Task: estimate the r2SCAN+rVV10 result for C14H18F2N6O6 [P-1].
Answer: mean Bader charge (C) 0.85 e, mean Bader charge (H) 0.28 e, mean Bader charge (O) -1.26 e, mean Bader charge (N) -1.32 e and mean Bader charge (F) -0.69 e

Q: What does MACE-MPA-0 (machine-learned potential) give for BaCaZn4O6 [C2/m]?
A: The volume is 13 Å³ per atom.

Task: estimate the r²SCAN result for GePN3 [P2_1] (remark: signs depend on the cell's orientation).
Answer: second-harmonic coefficient (d23) 5.83 pm/V, second-harmonic coefficient (d22) -4.51 pm/V, second-harmonic coefficient (d16) 1.75 pm/V and second-harmonic coefficient (d14) -1.27 pm/V

Q: What does r²SCAN give for TiCu4Zn [Pmmm]?
A: The field gradient Vzz (Ti) is 2.75 ×10²¹ V/m², the field gradient's asymmetry (Ti) is 0.26, the quadrupole coupling size (Ti) is 16.4 MHz, the highest NQR line (Ti) is 3.49 MHz, the field gradient Vzz (Zn) is -0.49 ×10²¹ V/m² and the field gradient's asymmetry (Zn) is 0.68.

Task: estimate the r2SCAN+rVV10 result for glassy 32.6In2O3-48.5SnO2-18.9Al2O3 (mol%) (remark: a learned potential made the glass).
Answer: electronic dielectric constant 4.00 and static dielectric constant 15.7

Q: What does r²SCAN give for HfCuZn2 [Cmcm]?
A: The states at the Fermi level per eV per atom of its element (Hf 5d) is 1.00, the states at the Fermi level per eV per atom of its element (Cu 3d) is 0.085 and the states at the Fermi level per eV per atom of its element (Zn 3d) is 0.014.

Q: What does r2SCAN+rVV10 give for amorphous Hf62Mg17Zr15Si6 oxynitride with 11% N (remark: a learned potential made the glass)?
A: The electronic dielectric constant is 4.35 and the static dielectric constant is 20.3.

Q: What does r2SCAN + spin-orbit coupling give for electrons as charge carriers in ZnBeTe2 [Pmn2_1]?
A: The highest power factor over relaxation time (300 K) is 16 ×10¹⁰ W/(m K² s), the highest power factor over relaxation time (600 K) is 57 ×10¹⁰ W/(m K² s) and the highest power factor over relaxation time (900 K) is 110 ×10¹⁰ W/(m K² s).

Task: estimate the GGA-PBEsol result for a neutral Te antisite on the Sc site (Te(Sc)) in scandium monotelluride [P4/nmm] (32-atom host supercell).
Answer: density of states within about 0.4 eV of the Fermi level 0.636 states/eV per atom

Task: estimate the r²SCAN result for Mg2CuZn [Cmcm].
Answer: quadrupole coupling size (Cu) 19.7 MHz, highest NQR line (Cu) 10.7 MHz, field gradient Vzz (Zn) 2.44 ×10²¹ V/m², field gradient's asymmetry (Zn) 0.57, quadrupole coupling size (Zn) 7.20 MHz and highest NQR line (Zn) 2.05 MHz

When CdGeAs2 (I-42d) is measured, the band gap is 0.53 eV.
Task: estimate the HSE result for cadmium germanium diarsenide [I-42d].
Answer: calculated band gap with spin-orbit coupling 0.46 eV

Task: estimate the r2SCAN+rVV10 result for the BaPd (010) [Cmcm]/CdTe (110) [F-43m] interface (remark: this method failed a lab check: work of separation).
Answer: work of separation 1.18 J/m²

Q: What does r2SCAN+rVV10 with HSE06 band edges give for MoTeS on MoS2?
A: The electron barrier from the lower sheet into the upper is -0.570 eV.

Task: estimate the r2SCAN+rVV10 result for La2MgZnTe5 [Cmc2_1].
Answer: bulk over shear modulus 1.93, longitudinal sound speed 3.79 km/s, transverse sound speed 2.10 km/s, mean sound speed 2.34 km/s, Debye temperature 224 K and minimum lattice thermal conductivity 0.46 W/(m K)

Task: estimate the HSE result for CsTlZnCl4 [P2_1/m].
Answer: calculated least direct gap 4.83 eV, calculated band gap with spin-orbit coupling 4.48 eV and calculated least direct gap with spin-orbit coupling 4.50 eV

Q: What does r2SCAN+U give for NiPt2O6 [P-31m] (at T = 600 K) (remark: metallic, and in good metals electrons carry most of the heat; the lattice part leaves out scattering by electrons, so may be too high)?
A: The lattice thermal conductivity is 9.3 W/(m K), the isotopically pure lattice thermal conductivity is 9.4 W/(m K), the lattice thermal conductivity in 100 nm grains is 7.1 W/(m K), the lattice thermal diffusivity is 2.6 mm²/s, the isochoric heat capacity is 3.56 MJ/(m³ K) and the heat capacity weighted anharmonic linewidth percent of frequency is 1.5.

Task: estimate the HSE result for CaFeN2 [I-42d].
Answer: mean altermagnetic splitting in HSE06 0.056 eV

Task: estimate the r²SCAN result for Ba8RhAg2Au [P2/m].
Answer: electrons per atom (filled shells, Ba 5p) 6.0, band centre from the Fermi level (filled shells, Ba 5p) -14.52 eV, electrons per atom (filled shells, Rh 4d) 9.1, band centre from the Fermi level (filled shells, Rh 4d) -1.91 eV, electrons per atom (filled shells, Ag 4d) 9.9 and band centre from the Fermi level (filled shells, Ag 4d) -5.22 eV

Q: What does r2SCAN+rVV10 give for the PdAs2 (110) [Pa-3]/ScAlN2 (010) [Pmc2_1] [wurtzite (10-10)] interface (remark: this method failed a lab check: work of separation)?
A: The work of separation is 1.69 J/m².

When BaAgBi (P63/mmc) is measured, the Debye temperature is 173 K (single crystal, calorimetric, low-temperature Cp/T fit with T^3 and T^5 terms).
Q: What does r2SCAN+rVV10 give for BaAgBi [P6_3/mmc]?
A: The bulk over shear modulus is 1.55, the longitudinal sound speed is 3.13 km/s, the transverse sound speed is 1.85 km/s, the mean sound speed is 2.05 km/s, the Debye temperature is 191 K and the minimum lattice thermal conductivity is 0.37 W/(m K).

Task: estimate the r2SCAN + spin-orbit coupling result for MnSc2S4 [Fd-3m].
Answer: magnetic anisotropy constant 0.038 MJ/m³ and magnetic anisotropy energy 0.035 meV per magnetic atom

Task: estimate the r²SCAN result for NdMg2Si2 [P4/mmm] (partner: Mg(0001)).
Answer: work of adhesion to Mg(0001) by r2SCAN 1.34 J/m² and wetting ratio with Mg(0001) by r2SCAN 1.10

Task: estimate the HSE result for Rb2AgF6 [C2/m].
Answer: calculated least direct gap 2.17 eV

Q: What does r²SCAN give for RbCuO [I4/mmm]?
A: The electron Frohlich coupling is 2.47, the electron polaron binding is 56 meV, the electron polaron mass is 0.90 m_e, the hole Frohlich coupling is 10.9 and the mean longitudinal polar phonon is 22 meV.